Calculations on LaY2Te3 (Immm) with r²SCAN+rVV10 yield a ρλ along the worst axis of 22.6 ×10⁻¹⁶ Ω m².

With PBEsol + spin-orbit coupling, we obtain for Hf2S (P-3m1) a median phonon energy weighted by contribution to the resistivity at 77 K of 14 meV.

Calculations on KTl3Cl4 (Cmmm) with r²SCAN + spin-orbit coupling yield an Eg (r2SCAN+SOC) of 2.48 eV.

With DFT (r2SCAN), we obtain for FrBO2 (R-3c) a principal component of the electric field gradient at the francium site of -15.2 ×10²¹ V/m², an EFG asymmetry (Fr) of 0.27, a principal component of the electric field gradient at the boron site of 2.45 ×10²¹ V/m², an EFG asymmetry (B) of 0.75, a magnitude of the B quadrupole coupling constant of 2.40 MHz and a highest NQR transition frequency for B of 1.31 MHz.

With DFT (r2SCAN), we obtain for GdAlO3 (R-3c) a ⟨V_Bader⟩(Gd) of 13.6 Å^3, a ⟨V_Bader⟩(Al) of 3.0 Å^3 and a ⟨V_Bader⟩(O) of 11.6 Å^3.

Calculations on 2H-GaSb (constrained to the AlSb lattice) with hybrid DFT (HSE06) yield a computed energy gap of 0.37 eV. As measured, GaSb (P63mc) has a band gap of 0.84 eV (nanostructure, monochromated valence EELS onset).

Calculations on NaInSnF6 (P42nm) with r²SCAN + spin-orbit coupling yield a valence-band spin-splitting energy of 1 meV and a spin splitting of the conduction band of 14 meV.

With r²SCAN+rVV10, we obtain for P4S6 (P21/m) a pressure derivative of the band gap of -195 meV/GPa, a computed V(dE_g/dV) of 2.38 eV, a computed logarithmic volume derivative of the minimum direct bandgap of 2.42 eV and an incompressibility K of 12.2 GPa.

With DFT (r2SCAN), we obtain for La2AuGe3 (Fmmm) an average interband ε₂ between 800 and 2500 nm of 28.

Calculations on YCuMnTe3 (Cmcm) with r²SCAN+rVV10 yield an Y-projected ⟨ωph⟩ of 127 1/cm, a Cu-projected ⟨ωph⟩ of 127 1/cm, a Mn-projected ⟨ωph⟩ of 134 1/cm and a Te-projected ⟨ωph⟩ of 101 1/cm.

Calculations on Sn2O(CO3) (P212121) with DFT (r2SCAN) yield a principal component of the electric field gradient at the carbon site of 2.76 ×10²¹ V/m² and an EFG asymmetry (C) of 0.04.

Calculations on RbYBiH (R3m) with HSE12s (remark: doubtful) yield a harmonic mean of the directional hole effective masses of 1.661 m_e.

With DFT (r2SCAN), we obtain for ZrIrPdZn (I-4m2) a ⟨V_Bader⟩(Zr) of 12.2 Å^3, a ⟨V_Bader⟩(Ir) of 21.4 Å^3, a ⟨V_Bader⟩(Pd) of 17.5 Å^3 and a ⟨V_Bader⟩(Zn) of 12.2 Å^3.

Calculations on Sc7Se6S (R-3) with DFT (r2SCAN) yield a volume of 20.1 Å3/atom.

With DFT (r2SCAN), we obtain for Ti5Mn4Rh (P4/mmm) a largest on-site spin moment (sphere-integrated) of 2.27 μB.

Calculations on LaMnAl3 (Pm-3m) with DFT (r2SCAN) yield an elastic stiffness C11 of 205 GPa, an elastic stiffness C12 of -2.3 GPa and an elastic stiffness C44 of 32.7 GPa.

Calculations on ZrNi5Sb (P4/mmm) with DFT (r2SCAN) yield a Drude plasma energy ħΩ_p of 2.17 eV, a root mean square (RMS) electron velocity on the Fermi surface of 2.31 ×10⁵ m/s, a ρ·λ of 27.9 ×10⁻¹⁶ Ω m², an ωp,min of 1.83 eV, a ħω_p (max) of 2.33 eV and a ρλ along the most favorable axis of 23.4 ×10⁻¹⁶ Ω m².

With DFT (r2SCAN), we obtain for Hf/CdZnTe2(001) an interface energy per unit area of 0.21 J m⁻².

Calculations on costibite (CoSbS) with r²SCAN + spin-orbit coupling (remark: The undoped crystal's own electrons and holes change the coefficient by 10 μV/K or more up to 10²⁰ per cm³ at 300 K, up to 10²⁰ at 600 K and up to 10²⁰ at 900 K, and the second set's often at heavier doping and lower temperature too. Those values, of which some even have their sign reversed, hang on the overlap, and on giving electrons and holes the same relaxation time. r2SCAN can close a real gap. HSE06 gives these bands a gap of 0.58 eV) yield a ratio of electrical conductivity to relaxation time at 300 K without doping of 3.3 ×10¹⁸ per Ω m s, a ratio of electrical conductivity to relaxation time at 600 K without doping of 6.9 ×10¹⁸ per Ω m s and a ratio of electrical conductivity to relaxation time at 900 K without doping of 12 ×10¹⁸ per Ω m s.

With r²SCAN+U, we obtain for Sr2InMoO6 (P21/c) a closest Mo–O contact distance of 1.91 Å, a closest In–O contact distance of 2.13 Å and a closest Sr–O contact distance of 2.50 Å.

With PET-OMat-S (machine-learned potential), we obtain for Fe2PdPtTe8 (C2/m) (ε_biax = +2% in the (001) plane) a strain energy Es of 3.436 meV/atom and a direction-averaged in-plane stress σip (positive for tension) of 1.078 GPa.

With PBEsol+DMFT, we obtain for Hf2Mn3Ir (R-3m) (remark: not the ground state) a largest long-lived d-shell local moment in the paramagnetic state of 2.129 μB and an instantaneous d-shell moment (maximum over sites) of 2.815 μB.

Calculations on Pb(111) on ZrO2(110) (polar orthorhombic hafnia structure) with r²SCAN+rVV10 (remark: this method failed a lab check: a work of adhesion's change between two substrates) yield a W_sep of 0.67 J m⁻², a work of adhesion (limited to the metal's work of cohesion) of 0.67 J m⁻² and a contact angle of 63 degrees.

Calculations on diffusion of Ge-site La via Ge vacancies in GeO2 (P42/mnm) (rutile, -5 charge state) with DFT (r2SCAN) yield an energy barrier for migration along [0 0 1] of 2.68 eV, a maximum saddle-point energy of jumps in which the solute moves of 1.10 eV, an Em in the (1 -1 0) plane (upper bound) of 2.88 eV and an activation barrier for 3D migration (upper bound) of 3.14 eV.

With DFT (r2SCAN), we obtain for Ba2NbN3 (C2/c) a Ba-projected ⟨ωph⟩ of 93 1/cm, a Nb-projected ⟨ωph⟩ of 266 1/cm and a N-projected ⟨ωph⟩ of 411 1/cm.

With HLE16, we obtain for HfZr2S3Se3 (Cm) (ε_biax = -0.8% in the (001) plane) (remark: doubtful) an electron effective mass m* of 0.73 m_e.

With DFT (r2SCAN), we obtain for Li2MgTl (Fm-3m) an ε2^inter(3 eV) of 6.8 and an ε2^inter(5 eV) of 3.0.

With DFT (r2SCAN), we obtain for ZnAl2GeN4 (I-42m) a pressure coefficient of the highest-frequency mode of 4.5 cm-1/GPa, a Grueneisen coefficient of the highest-lying vibrational mode of 1.20, a smallest Gruneisen parameter of phonon modes at 50 cm-1 and above of 0.32 and a volumetric elastic modulus of 200 GPa.

With r²SCAN + spin-orbit coupling, we obtain for Cs2PbO3 (Cmcm) a valence-band spin-splitting energy of 0.00 meV, a k-linear spin-splitting coefficient of the valence band of 0.00 eV Å, a spin splitting of the conduction band of 0.00 meV and a spin-splitting strength α in the conduction band of 0.00 eV Å.

Calculations on Na2UTaO6 (P4mm) with r²SCAN+U shifted to the HSE06 gap yield an ordinary refractive index at 589 nm of 2.00 and a refractive index n in the crystallographic c direction at λ = 589 nm of 2.01.

Calculations on ZnMn(SeO4)2 (I-4m2) with r²SCAN+U yield a pressure derivative of the band gap of -57.8 meV/GPa, a computed V(dE_g/dV) of 4.86 eV, a computed logarithmic volume derivative of the minimum direct bandgap of 5.01 eV, a d ln μ/d ln V of the magnetic moment μ of 0.05 and an incompressibility K of 83.9 GPa.

With r²SCAN+D3(BJ), we obtain for YHI2 (P63/mmc) an electron effective mass m* of 0.77 m_e.